When LiMn$_{3}$F$_{7}$ (No. 63) is calculated with DFT-HSE06, the calculated band-gap energy is 5.0 eV.
When a random mixed crystal of Zr$_{0.256}$Ti$_{0.744}$S$_{2}$ (No. 164) is calculated with DFT-HSE06, the calculated band-gap energy is 0.9 eV.
When C6H6Se4 (P21) is calculated with PBEsol+D3(BJ), the calculated band-gap energy is 0.8 eV.
When CaFe$_{2}$Br$_{8}$ (No. 12) is calculated with DFT-HSE06, the calculated band-gap energy is 2.9 eV.
We ran DFT-r2SCAN on Rb$_{2}$NaEuF$_{6}$ (No. 87) and found that its calculated band-gap energy is 0.9 eV.
We ran BLYP on CaAg$_{2}$Se$_{4}$ (No. 88) (external pressure of 1 GPa) and found that its calculated band-gap energy is 0.0 eV.
When CaTi8Se16 (P-3m1) is calculated with DFT-HSE06, the calculated band-gap energy is 0.0 eV.
Experiment gives In0.5Al0.5P (alloy, F-43m) a smallest direct gap of 2.69 eV (film, 5 K). We ran GW (G0W0 from HSE06) on ordered In$_{0.5}$Al$_{0.5}$P (No. 160) (+3% (11-20) biaxial strain) and found that its calculated band-gap energy is 1.9 eV.
When Ag$_{2}$CdSnS$_{4}$ (No. 40) is calculated with GW (G0W0 from HSE06), the calculated band-gap energy is 1.2 eV.
When Ba$_{3}$Bi$_{2}$TeO$_{9}$ (No. 165) (geometry: r2SCAN) is calculated with G0W0 from HSE06, the calculated band-gap energy is 3.9 eV.
When LiSeH·H$_{2}$O (No. 12) is calculated with DFT-HSE06, the calculated band-gap energy is 4.6 eV.
We ran DFT-HSE06 on WH (No. 194) (-1.5% (0001) biaxial strain) and found that its calculated band-gap energy is 0.0 eV.
We ran DFT-r2SCAN on Ta$_{2}$NbGe (No. 63) and found that its calculated band-gap energy is 0.0 eV.
When NpTe$_{2}$Br$_{2}$ (No. 12) is calculated with DFT-HSE06, the calculated band-gap energy is 0.5 eV.
When Ca$_{11}$GaSb$_{9}$ (No. 45) is calculated with DFT-HSE06, the calculated band-gap energy is 1.4 eV.
As measured, unstrained RbBiS2 (R-3m) has a band gap of 1.36 eV (300 K, thermal gap). When RbBiS$_{2}$ (No. 160) (same cell size and shape as CsBiS$_{2}$) is calculated with DFT-HSE06, the calculated band-gap energy is 2.0 eV.
We ran rev-vdW-DF2 on Y$_{2}$Sb$_{2}$B$_{3}$N$_{3}$Te$_{6}$ (No. 143) and found that its calculated band-gap energy is 0.5 eV.
When the (001) surface of rocksalt PbPo (6.6 Å slab) is calculated with HSE12s, the calculated band-gap energy is 1.2 eV.
When Hf2GaN (P63/mmc) is calculated with DFT-HSE06, the calculated band-gap energy is 0.0 eV.
We ran GLLB-SC on Ba$_{2}$B$_{10}$O$_{17}$ (No. 2) (geometry: r2SCAN) and found that its calculated band-gap energy is 10.0 eV.
When YMgPdIn (F-43m) is calculated with DFT-r2SCAN, the calculated band-gap energy is 0.0 eV.
When the (010) surface of Rb2HOBr (P21/m) (8.8 Å film) is calculated with mTASK (remark: doubtful: the result may have an error that comes from the set-up or the analysis), the calculated band-gap energy is 4.8 eV.
We ran DFT-HSE06 on MgAu$_{5}$Zn$_{2}$ (No. 139) (same cell size and shape as MgAu$_{5}$Ag$_{2}$) and found that its calculated band-gap energy is 0.0 eV.
We ran DFT-HSE06 on PBr$_{5}$ (No. 57) and found that its calculated band-gap energy is 2.8 eV.